Computed values

Compound & Symmetry & Case & Theory & Remark & Average volume per atom [Å³/atom] & observed \\
\hline
Sr6Bi2PS & P21/c & - & r²SCAN+rVV10 & - & 35.9 & - \\
Pd5 Sb1 Y1 & P4/mmm, No. 123 & - & LDA & - & 17.2 & - \\
K3Ce3CrS8 & R-3m & - & r²SCAN+rVV10 & - & 27.5 & - \\
chalcopyrite CaGeN$_2$ & - & - & GGA-PBEsol & - & 13.0 & - \\
Ag2 Eu1 Si2 & I4/mmm, No. 139 & - & r²SCAN & - & 19.4 & volume 19.48 Å³/atom (diffraction) \\
C1 N1 Ru2 W2 & Pm, No. 6 & - & LDA & - & 11.3 & - \\
Gd1 S3 Tl1 Zn1 & Cmcm, No. 63 & - & r²SCAN+rVV10 & - & 24.4 & - \\
Hg1 Pt4 Sc5 & P4/mmm, No. 123 & - & r²SCAN & - & 18.5 & - \\
scheelite-type barium molybdate & I4$_1$/a, No. 88 & (001)-plane biaxial strain: -3% & PET-OMat-S (machine-learned potential) & - & 16.9 & unstrained BaMoO4 (I41/a): volume 16.67 Å³/atom (298 K, diffraction) \\
Bi4 Pb7 Se13 & C2/m, No. 12 & - & revTPSS & - & 29.3 & volume 28.80 Å³/atom (300 K, diffraction) \\
Nb6 Ta5 Ti1 & Immm, No. 71 & - & r²SCAN & - & 18.0 & - \\
tetragonal BiOCl & P4/nmm & - & B3LYP & it relaxed far from the starting structure & 22.6 & volume 18.52 Å³/atom (diffraction) \\
Au1 Ca2 Pt1 & Amm2, No. 38 & uniaxial [100] strain of +2.4% & GGA-PBEsol & - & 23.3 & - \\
FrP & P212121 & - & r²SCAN+rVV10 & - & 36.3 & - \\
α-bismuth ferrite & - & (11$\bar{2}$0)-plane biaxial strain: -2% & r²SCAN & - & 12.1 & unstrained BiFeO3 (R3c): volume 12.40 Å³/atom (10 K, diffraction) \\
Nb4N5 & I4/m & -0.75% uniaxial strain along [100] & HSEsol & - & 10.8 & unstrained Nb4N5 (I4/m): volume 11.28 Å³/atom (diffraction) \\
Fe1 Mn1 Ni1 Pt1 & P4mm, No. 99 & at 3 GPa & GGA-PBEsol & not the ground state & 12.6 & - \\
Fe3RuAl4 & P4/mmm & - & r²SCAN & - & 12.7 & - \\
Zn2GeS4 & I-4 & - & HSE06 & - & 21.0 & - \\
MgZnO2 & I-42d & - & LDA & - & 11.6 & - \\
Mn3 Ta2 Ti1 & P4/mmm, No. 123 & - & r²SCAN & - & 13.8 & - \\
Fe1 Si2 V2 & C2/m, No. 12 & - & r²SCAN & - & 12.8 & - \\
Cr14 Ga1 Te28 & P$\bar{3}$, No. 147 & - & r²SCAN+rVV10 & - & 26.0 & - \\
Au2 I1 Sb1 & C2/m, No. 12 & - & r²SCAN+rVV10 & - & 27.8 & - \\
Bi1 In4 P2 Sb1 & Pmm2, No. 25 & - & GGA-PBEsol & - & 30.2 & - \\
Li2PuBr6 & P-31c & - & r²SCAN+rVV10 & - & 28.0 & - \\
Cd1 Cu2 S2 Si1 Te2 & C2, No. 5 & - & HISS & - & 23.3 & - \\
ZrNi4Ga3 & R-3m & - & r²SCAN & - & 13.3 & - \\
La1 Rh2 Si1 & Cmcm, No. 63 & - & r²SCAN & - & 18.8 & - \\
Ti3NbAl2 & P-3m1 & - & r²SCAN & - & 16.6 & - \\
Ag1 Ba1 Sr1 & Pbca, No. 61 & - & r²SCAN & - & 42.8 & - \\
In1 S9 & R$\bar{3}$, No. 148 & - & HSE06 & - & 24.9 & - \\